{"compound": "La₂GdN₃", "space_group": "P3̄m1", "method": "r2SCAN meta-GGA", "density [g/cm³]": 7.53, "energy above competing phases [meV/atom]": 27, "cohesive energy [eV/atom]": 5.95}
{"compound": "PbIBr", "space_group": "P6̄m2", "method": "rev-vdW-DF2", "density [g/cm³]": 6.64}
{"compound": "LiTlO₂", "space_group": "R3̄m", "method": "r²SCAN+rVV10", "density [g/cm³]": 8.62, "energy above competing phases [meV/atom]": 32, "cohesive energy [eV/atom]": 3.70}
{"compound": "LiO₃", "space_group": "Cmc2₁", "method": "r2SCAN meta-GGA", "density [g/cm³]": 2.09, "energy above competing phases [meV/atom]": 123, "cohesive energy [eV/atom]": 3.18}
{"compound": "antifluorite Na₂Se", "space_group": "Fm3̄m", "system": "-1.5% uniaxial strain along [001]", "method": "DFT (PBEsol)", "density [g/cm³]": 2.694, "mean distance to the nearest neighbour [Å]": 2.925, "shortest distance from Na to its first shell of neighbours [Å]": 2.925, "longest distance from Na to its first shell of neighbours [Å]": 2.925, "mean transverse strain [%]": 0.378, "measured": "unstrained Na2Se (C1, Fm-3m): density = 2.625 g/cm³"}
{"compound": "CaZrN₂", "space_group": "I4₁/amd", "method": "r2SCAN meta-GGA", "density [g/cm³]": 5.03, "energy above competing phases [meV/atom]": 91, "cohesive energy [eV/atom]": 6.01}
{"compound": "MgPt(CN)₂", "space_group": "P6₃/mmc", "method": "r2SCAN meta-GGA", "density [g/cm³]": 6.20, "energy above competing phases [meV/atom]": 251, "cohesive energy [eV/atom]": 5.62, "states at Fermi level [per eV per atom]": 0.09}
{"compound": "BaAg₅", "space_group": "P6/mmm", "method": "r2SCAN meta-GGA", "density [g/cm³]": 8.25, "energy above competing phases [meV/atom]": -10, "cohesive energy [eV/atom]": 2.89, "states at Fermi level [per eV per atom]": 0.55}
{"compound": "NaBaAu2Sb2", "space_group": "P-3m1", "method": "r²SCAN+rVV10", "density [g/cm³]": 8.10, "cohesive energy [eV/atom]": 3.45, "states at Fermi level [per eV per atom]": 0.486}
{"compound": "BiNbS₂", "space_group": "R3m", "method": "DFT (PBEsol)", "density [g/cm³]": 7.13, "states at Fermi level [per eV per atom]": 0.44}
{"compound": "Zn₂SiS₄", "space_group": "I4̄2m", "method": "r2SCAN meta-GGA", "density [g/cm³]": 3.29, "energy above competing phases [meV/atom]": 4, "cohesive energy [eV/atom]": 3.66}
{"compound": "MnFe₂InO₄(OH)₄", "space_group": "P2₁", "method": "r2SCAN meta-GGA", "density [g/cm³]": 4.92, "energy above competing phases [meV/atom]": 37, "cohesive energy [eV/atom]": 4.46}
{"compound": "LaHf₄TaO₁₂", "space_group": "Imm2", "method": "DFT (PBE)", "density [g/cm³]": 7.50, "energy above competing phases [meV/atom]": 62, "cohesive energy [eV/atom]": 7.52}
{"compound": "Ag₃Rh", "space_group": "Pm3̄m", "method": "DFT (PBEsol)", "density [g/cm³]": 11.22, "mean distance to the nearest neighbour [Å]": 2.815, "lattice constant a [Å]": 3.981, "mean distance from Rh to its 12 nearest neighbours [Å]": 2.815, "mean distance from Ag to its 12 nearest neighbours [Å]": 2.815}
{"compound": "CaSiO₃", "space_group": "R3̄c", "method": "r2SCAN meta-GGA", "density [g/cm³]": 2.793, "mean distance to the nearest neighbour [Å]": 1.732, "lattice constant a [Å]": 5.412, "lattice constant c [Å]": 16.34, "mean distance from the Si site to its 3 nearest neighbours [Å]": 1.575, "measured": "CaSiO3 (wollastonite, P-1): density = 2.91 g/cm³"}
{"compound": "Sr₂MnReO₆ double perovskite", "method": "r2SCAN meta-GGA", "density [g/cm³]": 6.78, "energy above competing phases [meV/atom]": 0, "cohesive energy [eV/atom]": 5.64, "states at Fermi level [per eV per atom]": 0.20}
{"compound": "Li₂BaAs₂", "space_group": "I4/mmm", "method": "r²SCAN+rVV10", "density [g/cm³]": 4.60, "cohesive energy [eV/atom]": 3.36}
{"compound": "IrS2", "space_group": "P42/mnm", "method": "r2SCAN meta-GGA", "density [g/cm³]": 8.073, "mean distance to the nearest neighbour [Å]": 2.328, "lattice constant a [Å]": 5.348, "lattice constant c [Å]": 3.687, "mean distance from the S site to its 3 nearest neighbours [Å]": 2.341, "measured": "IrS2 (Pnma): density = 8.43 g/cm³ (300 K)"}
{"compound": "delafossite YCuO₂", "space_group": "R3̄m", "method": "DFT (PBEsol)", "density [g/cm³]": 5.087, "mean distance to the nearest neighbour [Å]": 1.920, "lattice constant a [Å]": 3.512, "lattice constant c [Å]": 16.91, "mean distance from the Y site to its 6 nearest neighbours [Å]": 2.267, "measured": "a = 3.53, c = 17.13 Å (3-layer polytype, powder)"}
{"compound": "KTi₄O₈", "space_group": "I4/m", "method": "DFT (PBE)", "density [g/cm³]": 3.82, "energy above competing phases [meV/atom]": 11, "cohesive energy [eV/atom]": 6.53, "states at Fermi level [per eV per atom]": 0.46}
{"compound": "Li2YReO6", "space_group": "R3", "method": "r2SCAN meta-GGA", "density [g/cm³]": 5.72, "energy above competing phases [meV/atom]": 60, "cohesive energy [eV/atom]": 5.64}
{"compound": "Li₂PbO₂", "space_group": "Pmn2₁", "system": "no spin", "method": "r2SCAN meta-GGA", "density [g/cm³]": 6.11, "cohesive energy [eV/atom]": 3.99}
{"compound": "FeS", "space_group": "R3m", "method": "r2SCAN meta-GGA", "density [g/cm³]": 4.44, "cohesive energy [eV/atom]": 4.26, "states at Fermi level [per eV per atom]": 0.041, "measured": "FeS (phase not stated): cohesive energy = 792 kJ/mol (heats of formation); FeS (troilite, P-62c): density = 4.83 g/cm³ (298 K, X-ray cell volume)"}
{"compound": "L12 VCo₃", "method": "DFT (PBE)", "density [g/cm³]": 8.73, "energy above competing phases [meV/atom]": -90, "cohesive energy [eV/atom]": 5.29, "states at Fermi level [per eV per atom]": 0.77}